{"formula": "monoclinic Ca2Ni2Ge2N", "sg": "C2/m", "xc": "r2SCAN", "energy above hull (E_hull) [meV atom⁻¹]": 78, "cohesive energy Ec [eV/atom]": 4.33, "Fermi-level density of states [per eV per atom]": 0.55, "γ_band [mJ/(mol K²)]": 9.10, "theoretical density [g/cm³]": 5.16}
{"formula": "Ta3InC2", "sg": "P63/mmc", "xc": "r2SCAN", "energy above hull (E_hull) [meV atom⁻¹]": 25, "cohesive energy Ec [eV/atom]": 7.48, "Fermi-level density of states [per eV per atom]": 0.11, "γ_band [mJ/(mol K²)]": 1.50, "theoretical density [g/cm³]": 13.51, "formation energy per atom including spin-orbit coupling [eV/atom]": -0.567}
{"formula": "trigonal Mg6Au10Zn", "sg": "P-31m", "xc": "r2SCAN", "energy above hull (E_hull) [meV atom⁻¹]": 75, "cohesive energy Ec [eV/atom]": 3.13, "Fermi-level density of states [per eV per atom]": 0.33, "γ_band [mJ/(mol K²)]": 13.3, "theoretical density [g/cm³]": 12.04, "formation energy per atom including spin-orbit coupling [eV/atom]": -0.425}
{"formula": "cubic Nd2Sn2O7 (neodymium tin oxide)", "sg": "Fd-3m", "xc": "r2SCAN", "heat capacity Cv at 50 K [J/(mol K)]": 35, "heat capacity Cv at 100 K [J/(mol K)]": 92, "heat capacity Cv at 200 K [J/(mol K)]": 174, "heat capacity Cv at 298 K [J/(mol K)]": 216, "heat capacity Cv at 600 K [J/(mol K)]": 256, "heat capacity Cv at 1000 K [J/(mol K)]": 267}
{"formula": "Ti2NiZn", "sg": "Pmma", "xc": "r2SCAN", "energy above hull (E_hull) [meV atom⁻¹]": 41, "cohesive energy Ec [eV/atom]": 4.16, "Fermi-level density of states [per eV per atom]": 0.60, "γ_band [mJ/(mol K²)]": 5.64, "theoretical density [g/cm³]": 6.32}
{"formula": "monoclinic ErCl3 (erbium trichloride)", "sg": "C2/m", "xc": "r2SCAN+rVV10", "heat capacity Cv at 50 K [J/(mol K)]": 36.8, "heat capacity Cv at 100 K [J/(mol K)]": 65.2, "heat capacity Cv at 200 K [J/(mol K)]": 87.6, "heat capacity Cv at 298 K [J/(mol K)]": 94.0, "heat capacity Cv at 600 K [J/(mol K)]": 98.4, "heat capacity Cv at 1000 K [J/(mol K)]": 99.2, "experimental value": "heat capacity 100 J/(mol K) (298 K)"}
{"formula": "tetragonal LiTiO2", "sg": "P-4m2", "xc": "r2SCAN, harmonic", "r2SCAN phonon entropy Sph(298 K) [J/(mol K)]": 62.8, "r2SCAN maximum zone-center phonon frequency without the nonanalytic correction [cm-1]": 653, "phonon ω_min (r2SCAN, negative if imaginary, else 0) [cm-1]": 0, "lowest zone-centre optical mode frequency calculated with r2SCAN (negative if imaginary) [cm-1]": 156, "mode-averaged phonon frequency ω_avg from the r2SCAN meta-GGA [cm-1]": 367, "zero-point energy (r2SCAN) [meV atom⁻¹]": 68.2}
{"formula": "tetragonal Mn4Fe2GeSi", "sg": "P-4m2", "xc": "r2SCAN", "energy above hull (E_hull) [meV atom⁻¹]": 45, "cohesive energy Ec [eV/atom]": 4.01, "Fermi-level density of states [per eV per atom]": 0.41, "γ_band [mJ/(mol K²)]": 7.68, "theoretical density [g/cm³]": 7.24}
{"formula": "hexagonal CeCd2", "sg": "P6/mmm", "xc": "r2SCAN", "energy above hull (E_hull) [meV atom⁻¹]": 0.0, "cohesive energy Ec [eV/atom]": 2.39, "Fermi-level density of states [per eV per atom]": 0.62, "γ_band [mJ/(mol K²)]": 4.41, "theoretical density [g/cm³]": 7.92}
{"formula": "monoclinic Au2F", "sg": "C2", "xc": "r2SCAN", "energy above hull (E_hull) [meV atom⁻¹]": 34, "cohesive energy Ec [eV/atom]": 3.06, "Fermi-level density of states [per eV per atom]": 0.26, "γ_band [mJ/(mol K²)]": 1.86, "theoretical density [g/cm³]": 14.57, "formation energy per atom including spin-orbit coupling [eV/atom]": -0.482}
{"formula": "monoclinic disilver carbonate (Ag2CO3)", "case": "at p = 4 GPa", "xc": "PET-OMAD-S (machine-learned potential)", "lowest optical-branch frequency at the BZ center (negative for an imaginary mode) [cm-1]": 25.64, "isotropically averaged linear thermal expansion coefficient (TEC) at room temperature [10⁻⁶/K]": 18.66, "mode-averaged Grüneisen parameter at room temperature": 1.832, "heat capacity at constant pressure (300 K) [J/(mol K)]": 109.14, "S_298.15 [J/(mol K)]": 148.86, "experimental value": "Ag2CO3 (P21/m) at ambient pressure: heat capacity 112.3 J/(mol K) (298.15 K, evaluated compilation); Ag2CO3 (monoclinic, P21/m) at ambient pressure: standard entropy 167 J/(mol K) (298 K)"}
{"formula": "monoclinic FeTa2S6", "sg": "Cm", "xc": "r2SCAN+rVV10", "50 K vibrational entropy [J/(mol K)]": 16.2, "100 K vibrational entropy [J/(mol K)]": 54.9, "200 K vibrational entropy [J/(mol K)]": 142.2, "298 K vibrational entropy [J/(mol K)]": 213.3, "600 K vibrational entropy [J/(mol K)]": 358.2, "1000 K vibrational entropy [J/(mol K)]": 469.8}
{"formula": "cubic La12Co6Al", "sg": "Im-3", "xc": "r2SCAN", "energy above hull (E_hull) [meV atom⁻¹]": 71, "cohesive energy Ec [eV/atom]": 4.20, "Fermi-level density of states [per eV per atom]": 0.82, "γ_band [mJ/(mol K²)]": 36.9, "theoretical density [g/cm³]": 6.49}
{"formula": "monoclinic Np2Mo3Si4", "sg": "P21/c", "xc": "r2SCAN", "energy above hull (E_hull) [meV atom⁻¹]": 0.0, "cohesive energy Ec [eV/atom]": 5.48, "Fermi-level density of states [per eV per atom]": 0.55, "γ_band [mJ/(mol K²)]": 11.70, "theoretical density [g/cm³]": 9.49, "formation energy per atom including spin-orbit coupling [eV/atom]": -0.552}
{"formula": "Ti12NbSn3", "sg": "Pmmm", "xc": "r2SCAN", "energy above hull (E_hull) [meV atom⁻¹]": 30, "cohesive energy Ec [eV/atom]": 4.76, "Fermi-level density of states [per eV per atom]": 0.98, "γ_band [mJ/(mol K²)]": 36.8, "theoretical density [g/cm³]": 5.91, "formation energy per atom including spin-orbit coupling [eV/atom]": -0.232}
{"formula": "orthorhombic V5As3", "sg": "Pnma", "xc": "r2SCAN", "energy above hull (E_hull) [meV atom⁻¹]": 25, "cohesive energy Ec [eV/atom]": 4.57, "Fermi-level density of states [per eV per atom]": 0.35, "γ_band [mJ/(mol K²)]": 6.64, "theoretical density [g/cm³]": 6.63}
{"formula": "(Ta2O5)0.431(Bi2O3)0.293(TiO2)0.276 glass", "xc": "r2SCAN+rVV10", "remark": "a learned potential made the glass", "vibrational contribution to the entropy at room temperature [k_B per atom]": 2.69, "ZPVE [meV atom⁻¹]": 65.5}
{"formula": "CoGeNS2", "sg": "Pmn21", "xc": "PET-MAD, harmonic, at constant volume, on a structure that the potential relaxed and DFT didn't", "lattice specific heat Cv at 298 K (harmonic phonons, ML potential) [J/(mol K)]": 99.5}
{"formula": "monoclinic U2(C2O4)F6·2H2O", "sg": "C2/c", "xc": "r2SCAN+U", "50 K vibrational entropy [J/(mol K)]": 28, "100 K vibrational entropy [J/(mol K)]": 98, "200 K vibrational entropy [J/(mol K)]": 246, "298 K vibrational entropy [J/(mol K)]": 366, "600 K vibrational entropy [J/(mol K)]": 624, "1000 K vibrational entropy [J/(mol K)]": 842}
{"formula": "tetragonal CaLa4Y", "sg": "P4/mmm", "xc": "r2SCAN", "energy above hull (E_hull) [meV atom⁻¹]": 25, "cohesive energy Ec [eV/atom]": 3.63, "Fermi-level density of states [per eV per atom]": 1.08, "γ_band [mJ/(mol K²)]": 15.36, "theoretical density [g/cm³]": 4.96}
{"formula": "Heusler Pd2HfAl", "sg": "Fm-3m", "xc": "r2SCAN, harmonic", "edge wavenumber ratio ν_high/ν_low for the first gap in the r2SCAN lattice vibration spectrum (1 in the absence of a gap)": 1.54, "zero-point energy (r2SCAN) [meV atom⁻¹]": 24.9, "r2SCAN phonon entropy Sph(298 K) [J/(mol K)]": 162.8}
{"formula": "tetragonal Sc3Rh2Pt", "sg": "P4/mmm", "case": "under biaxial strain of -1% in the (001) plane", "xc": "PBEsol+DMFT", "Sommerfeld coefficient γ [mJ/(mol K²)]": 6.924}
{"formula": "tetragonal BaNiIrSi2", "sg": "I-4m2", "xc": "r2SCAN", "energy above hull (E_hull) [meV atom⁻¹]": 89, "cohesive energy Ec [eV/atom]": 5.32, "Fermi-level density of states [per eV per atom]": 0.48, "γ_band [mJ/(mol K²)]": 5.70, "theoretical density [g/cm³]": 7.32, "formation energy per atom including spin-orbit coupling [eV/atom]": -0.679}
{"formula": "Sc2TiGeO7", "sg": "Cm", "xc": "PBEsol", "isotropically averaged linear thermal expansion coefficient (TEC) at room temperature [10⁻⁶/K]": 2.547, "mode-averaged Grüneisen parameter at room temperature": 0.446, "heat capacity at constant pressure (300 K) [J/(mol K)]": 203.4, "S_298.15 [J/(mol K)]": 196.6}
{"formula": "Co3Si2", "sg": "R-3m", "case": "on the lattice of Co3Ge2", "xc": "PBEsol+DMFT", "Sommerfeld coefficient γ [mJ/(mol K²)]": 27.760}
{"formula": "Ta3WSeS7", "sg": "R3m", "xc": "r2SCAN+rVV10", "energy above hull (E_hull) [meV atom⁻¹]": 13, "cohesive energy Ec [eV/atom]": 5.90, "Fermi-level density of states [per eV per atom]": 0.47, "γ_band [mJ/(mol K²)]": 13.4, "theoretical density [g/cm³]": 7.31, "formation energy per atom including spin-orbit coupling [eV/atom]": -1.084}
{"formula": "triclinic Ca2AgCuF8", "sg": "P-1", "xc": "r2SCAN", "50 K vibrational entropy [J/(mol K)]": 24, "100 K vibrational entropy [J/(mol K)]": 84, "200 K vibrational entropy [J/(mol K)]": 208, "298 K vibrational entropy [J/(mol K)]": 305, "600 K vibrational entropy [J/(mol K)]": 499, "1000 K vibrational entropy [J/(mol K)]": 648}
{"formula": "orthorhombic Ba2SrGa", "sg": "Cmcm", "xc": "r2SCAN+rVV10", "energy above hull (E_hull) [meV atom⁻¹]": 29, "cohesive energy Ec [eV/atom]": 2.60, "Fermi-level density of states [per eV per atom]": 0.64, "γ_band [mJ/(mol K²)]": 6.04, "theoretical density [g/cm³]": 3.90}
{"formula": "monoclinic SrYAgSe3", "sg": "P21/m", "xc": "r2SCAN+rVV10", "50 K vibrational entropy [J/(mol K)]": 34.2, "100 K vibrational entropy [J/(mol K)]": 96.6, "200 K vibrational entropy [J/(mol K)]": 185.4, "298 K vibrational entropy [J/(mol K)]": 242.4, "600 K vibrational entropy [J/(mol K)]": 345.0, "1000 K vibrational entropy [J/(mol K)]": 421.2}
{"formula": "tetragonal Sr4Au7Sn9", "sg": "P-4m2", "xc": "r2SCAN", "energy above hull (E_hull) [meV atom⁻¹]": 18, "cohesive energy Ec [eV/atom]": 3.57, "Fermi-level density of states [per eV per atom]": 0.34, "γ_band [mJ/(mol K²)]": 16.0, "theoretical density [g/cm³]": 9.02, "formation energy per atom including spin-orbit coupling [eV/atom]": -0.551}
{"formula": "chalcopyrite silver aluminium diselenide (AgAlSe2)", "xc": "PET-OMAD-S (machine-learned potential)", "isotropically averaged linear thermal expansion coefficient (TEC) at room temperature [10⁻⁶/K]": 7.104, "mode-averaged Grüneisen parameter at room temperature": 0.786, "heat capacity at constant pressure (300 K) [J/(mol K)]": 93.16, "S_298.15 [J/(mol K)]": 153.40}
{"formula": "hexagonal ZrNbAlC", "sg": "P63mc", "xc": "PBEsol+DMFT", "Sommerfeld coefficient γ [mJ/(mol K²)]": 2.780}